Calculated properties

Within r2SCAN+rVV10 with HSE06 band edges, W(110) on a HfSiO4(100) (zircon type) substrate is found to have an electron barrier of 2.53 eV.
Within r²SCAN, Cm3Re2O10 (space group C2/m) is found to have a field gradient Vzz (Re) of 14.9 ×10²¹ V/m², a field gradient's asymmetry (Re) of 0.06, a quadrupole coupling size (Re) of 697 MHz and a highest NQR line (Re) of 209 MHz.
Within HSE, antisite Cd on the S sublattice (CdS) in CdBeS2 (space group I-42d) is found to have a transition level above valence band (+2/+1) of 2.23 eV, a transition level below conduction band (+2/+1) of 1.29 eV, a transition level above valence band (+1/0) of 2.52 eV, a transition level below conduction band (+1/0) of 1.00 eV, a transition level above valence band (0/-1) of 3.29 eV and a transition level below conduction band (0/-1) of 0.23 eV.
Within r2SCAN+rVV10 with HSE06 band edges, O on the Br site (OBr) in Mg2BrCl3 (space group R-3m) is found to have a unpaired electrons (charge +1) of 0.00, a unpaired electrons (charge 0) of 1 and a unpaired electrons (charge -1) of 0.00.
Within r²SCAN, SrAg2As2O7 (space group C2) is found to have a theoretical band gap of 1.90 eV.
Within r²SCAN, Lu6InPbC2 (space group P4/mmm) (2 + 2 superlattice) is found to have a formation energy of -0.74 eV/atom.
Within r2SCAN with HSE06 band edges, a Si vacancy defect (VSi) in X2-Y2SiO5 (space group C2/c) is found to have a zero phonon line (electron capture at charge -3) of 3.38 eV, a relaxation energy (electron capture at charge -3) of 1.00 eV, a mean phonon energy (electron capture at charge -3) of 57 meV, a lower bound on the Huang Rhys factor (electron capture at charge -3) of 17.6, a classical barrier to nonradiative capture (electron capture at charge -3) of 1.43 eV and an emission peak if radiative (electron capture at charge -3) of 2.38 eV.
Within r²SCAN, NbMo2 (space group I4/mmm) is found to have a colour CIELAB (L*) of 80, a colour CIELAB (a*) of 0.00, a colour CIELAB (b*) of -2 and a colour CIELAB (C*) of 2.
Within EAM (force field), FeCoPt3Ni4 (space group Cm) is found to have a transverse speed of sound in a polycrystal of 1.957 km/s and an elastic Debye temperature of 287.6 K.
Within GGA-PBEsol, Cs2K2OIBr (space group I4mm) (in the Cs2Rb2OIBr lattice) is found to have a lowest optical phonon at the zone centre (negative if imaginary) of 29.47 cm⁻¹, a mean electronic relative permittivity of 2.920 and a long-wavelength refractive index (mean over directions) of 1.709.
Within a fit to the RPA's screening (on r2SCAN's bands), Ag2ZnSiTeSe3 (space group Cm) is found to have an inverse range of the screening of 1.21 Å⁻¹.
C16H36Ag2N8O8 (space group P-1) was studied in r2SCAN+rVV10 shifted to the HSE06 gap, where its onset of direct absorption at 1 per μm equals 5.20 eV, its theoretical onset above band gap equals 0.19 eV, its onset of direct absorption at 10 per μm equals 6.10 eV, its direct absorption at 589 nm equals 0.00 per μm and its efficiency of an ideal solar cell 0.5 μm thick by direct absorption equals 0.0 %.
Within r²SCAN, MgZrAuZn (space group F-43m) is found to have a mean Bader basin volume (Mg) of 5.8 Å³, a mean Bader basin volume (Zr) of 15.2 Å³, a mean Bader basin volume (Au) of 30.3 Å³ and a mean Bader basin volume (Zn) of 21.1 Å³.
Pd4Au3Bi (space group I4/mmm) was studied in r²SCAN, where its states at the Fermi level equals 0.38 per eV per atom.
The (001) surface of Co5B16 (space group Pmma) (ending in B over 2 Co, half a plane of B and 2 B) was studied in r²SCAN, where its work function equals 5.36 eV.
ZrP2Se6 (space group R3) was studied in r2SCAN+rVV10, where its shear modulus equals 13 GPa and its Young's modulus equals 30 GPa.
Within GGA-PBEsol, A-type Gd2O3 (biaxially strained by -2.4% in the (10-10) plane) (remark: without LO-TO splitting) is found to have a highest zone-center phonon frequency of 482 cm-1. Experiment gives unstrained Gd2O3 (Ia-3) a highest zone-centre phonon of 569 cm⁻¹ (powder, Raman).
Within MS-PBEl, tetragonal BaTiO3 is found to have a mean electron effective mass of 0.66 m_e. Measurements on it find an electron mass of 6.5 m_e.
Within r2SCAN+rVV10, C12H24B2F8GdNa5O21 (space group R32) is found to have a mean Bader charge (Na) of 0.90 e, a mean Bader charge (Gd) of 2.29 e, a mean Bader charge (H) of 0.35 e, a mean Bader charge (B) of 2.52 e, a mean Bader charge (C) of 1.10 e and a mean Bader charge (O) of -1.26 e.
Zr3Ru2Ir (space group P4/mmm) was studied in r²SCAN, where its colour CIELAB (L*) equals 74, its colour CIELAB (a*) equals 3, its colour CIELAB (b*) equals 1 and its colour CIELAB (C*) equals 3.
Within r²SCAN, HfGa2 (space group I41/amd) is found to have a rms displacement along one axis at 0 K (Hf) of 0.030 Å and a rms displacement along one axis at 0 K (Ga) of 0.042 Å.
YHfFe2CGe2 (space group Cm) (P = 2.5 GPa) was studied in DFT-LDA, where its density of states within about 0.2 eV of the Fermi level equals 0.512 states/eV per atom.
Sr5Pd2Sn (space group I4/mcm) was studied in r²SCAN, where its states at the Fermi level per eV per atom of its element (Sr 4d) equals 0.53, its states at the Fermi level per eV per atom of its element (Pd 4d) equals 0.097, its states at the Fermi level per eV per atom of its element (Sn 5s) equals 0.034 and its states at the Fermi level per eV per atom of its element (Sn 5p) equals 0.53.
Within r²SCAN, Gd3ONTe2 (space group Pnma) is found to have a distance to the next valence band of its spin of 0.00 eV.
Nb8Tc(100) (space group I4/mmm) was studied in r²SCAN, where its surface energy equals 2.61 J/m2.
Within r2SCAN+U, Li2VF5 (space group C2/c) is found to have a largest altermagnetic splitting of 0.06 eV, a mean altermagnetic splitting of 0.011 eV and a lead of the best altermagnetic order over the best other of 0.0 meV per magnetic atom.
PtSnSe(010) (space group Pca21) (terminated by Se over Pt) was studied in r²SCAN, where its tensile surface stress averaged over directions equals 0.5 N/m.
Within r²SCAN, Sr2Al2Si3 (space group C2/m) is found to have a bulk modulus of 54 GPa.
Within r²SCAN, Nb6PtGe (space group Pm-3) is found to have a plasma frequency of 3.08 eV, a rms Fermi velocity of 2.27 ×10⁵ m/s, a resistivity times mean free path of 13.4 ×10⁻¹⁶ Ω m² and a spin polarisation of current of -22 %.
Within r²SCAN, Li2Al7O2N6F (space group I-4m2) is found to have a density of 3.04 g/cm³, an energy above competing phases of 38 meV/atom and a cohesive energy of 5.59 eV/atom.
K3UPu2S6 (space group C2/m) was studied in r2SCAN+rVV10, where its effective density of valence states at 300 K equals 4.8e+20 per cm³, its distance to the next valence band of its spin equals 0.00 eV and its distance to the valence top of the other spin equals 2.51 eV.
LaNi2Ga2 (space group I4/mmm) was studied in GGA-PBEsol, where its lowest optical phonon at the zone centre (negative if imaginary) equals 50.70 cm⁻¹.